Crystal  Symmetry  System  experiment  Functional  Remark  Result
Pd2AgZn5  I4/mmm  -  -  r2SCAN  -  real part of the dielectric function at 633 nm -16; imaginary relative permittivity (2nk) at 633 nm 6.5
Pb4FeSb6S14  P21/c  -  -  r2SCAN  -  T$_{ord}$ (mean field) 72 K; Curie–Weiss temperature 72 K; bandwidth of the spin-wave dispersion 19 meV
CsF$_{7}$Sb$_{2}$  C2/c, no. 15  -  -  r2SCAN  -  m$_{e}$* 3.40 mₑ
Ga$_{2}$AlAs$_{3}$ (gallium aluminum arsenide)  C2, no. 5  -  -  PET-OMAD-S+D3(BJ) (machine-learned potential)  -  volume per atom 22.1 Å³ per atom
Li4PmHo3Se8  R-3m  -  -  r2SCAN  -  VB1–VB2 splitting 0.03 eV
Ba$_{2}$Rh$_{5}$Sn$_{4}$ intermetallic  Fmmm, no. 69  -  -  r2SCAN  -  Ba 5d projected DOS at the Fermi level (states/eV per Ba atom) 0.31; Rh 4d projected DOS at the Fermi level (states/eV per Rh atom) 0.53; Sn 5s projected DOS at the Fermi level (states/eV per Sn atom) 0.060; Sn 5p projected DOS at the Fermi level (states/eV per Sn atom) 0.40
YScIr$_{4}$ intermetallic  F$\bar{4}$3m, no. 216  -  -  r2SCAN  -  elastic constant C$_{11}$ 311 GPa; elastic constant C$_{12}$ 180 GPa; elastic constant C$_{44}$ 113 GPa
BaSn2Sb2  R-3m  -  -  r2SCAN+rVV10  -  percentage of solar radiation absorbed by an opaque slab 48 %; daylight transmittance of a 10 nm film 13 %; energy width ΔE of the hyperbolic window 0.00 eV; absorptive part ε$_{2}$ of the interband dielectric function averaged from 800 to 2500 nm 13
Pd$_{5}$HgP (palladium mercury phosphide)  P4/mmm, no. 123  neutral missing mercury atom (v$_{\mathrm{Hg}}$), 28-atom host supercell, chemical potentials taken from the elemental phases  -  MS0  doubtful: it includes the strain energy of another functional's geometry  E$_{f}$ 2.43 eV
BMgO$_{3}$Rb  P2$_{1}$3, no. 198  holes  -  HSE06 + spin-orbit coupling  The holes are so heavy that they may hop rather than move in bands, which the calculation assumes  maximum PF/τ at room temperature 17 ×10¹⁰ W/(m K² s); maximum PF/τ at 600 K 16 ×10¹⁰ W/(m K² s); maximum PF/τ at 900 K 15 ×10¹⁰ W/(m K² s)
Y$_{5}$NiRu$_{4}$ intermetallic  P4/mmm, no. 123  -  -  r2SCAN  -  volume per atom 19.4 Å³ per atom
CaZn3O4  Cm  -  -  r2SCAN  -  Ca-projected mean phonon frequency 258 cm⁻¹; Zn-projected mean phonon frequency 176 cm⁻¹; O-projected mean phonon frequency 420 cm⁻¹
Cd2Ru(CN)6  P-31m  electrons  -  HSE06 + spin-orbit coupling  -  largest ratio of power factor to scattering time at room temperature with a thermopower of at least 100 μV/K in magnitude 3.6 ×10¹⁰ W/(m K² s)
BaCuO$_{6}$Se$_{2}$  P2$_{1}$/c, no. 14  -  -  r2SCAN  without LO-TO splitting  top zone-centre optical mode 840 cm⁻¹
O$_{3}$SbY$_{3}$  C2/m, no. 12  -  -  r2SCAN  -  ⟨ħω_LO⟩ 44 meV
Y$_{4}$Mg$_{3}$Bi intermetallic  R$\bar{3}$m, no. 166  -  -  r2SCAN  -  lightness (L*) 78; CIELAB a* (+ red, − green) 3; yellowness (b*) 2; C* 4
LiO  Pnma  (001) surface, 12.3 Å film  bulk LiO (P63/mmc): optical gap = 3.0 eV (powder, 295 K, UV/Vis diffuse reflectance)  r2SCAN+rVV10  -  calculated minimum vertical band gap 3.011 eV
CaSmAlO$_{4}$ (calcium samarium aluminum oxide)  I4mm, no. 107  -  -  HSE06  4f moments left out  magnetic moment per atom 0.00 Bohr magnetons per atom
MgRh$_{2}$Sn$_{4}$ intermetallic  R$\bar{3}$m, no. 166  -  -  r2SCAN  -  reflectance trough wavelength 520 nm; reflectance at the dip 44 %
Ru(11$\bar{2}$0)/1L-SnSe contact  -  -  -  r2SCAN+rVV10 with HSE06 band edges  the sheet didn't stay whole; this method failed a lab check: a barrier's change between two contacts, against spectra  n-type Schottky barrier 0.50 eV; p-type Schottky barrier 1.045 eV
Ni3InSn2  P6/mmm  -  -  r2SCAN  -  elastic constant C$_{11}$ 199 GPa; elastic constant C$_{12}$ 96.9 GPa; elastic constant C$_{13}$ 71.3 GPa; elastic constant C$_{33}$ 247 GPa; elastic constant C$_{44}$ 57.0 GPa
UFr2S4  I4/mmm  -  -  r2SCAN+rVV10 shifted to the HSE06 gap  -  calculated absorption edge offset above E$_{g}$ 0.02 eV; energy at which direct absorption first reaches 10 per micrometre 1.49 eV; η$_{max}$ of an ideal 0.5 μm thick solar cell (direct transitions only) 33.1 %
Nb$_{2}$WB$_{6}$ (niobium tungsten boride)  R$\bar{3}$m, no. 166  -  -  PET-OMat-S (machine-learned potential)  -  lowest q = 0 optical phonon frequency ν$_{opt}$ (minus sign if imaginary) 115.6 cm⁻¹
Ga$_{2}$AsSb(001)–Ta$_{2}$B interface  -  -  -  r2SCAN with HSE06 band edges  this method failed its lab check  n-type Schottky barrier 0.16 eV; p-type Schottky barrier 0.26 eV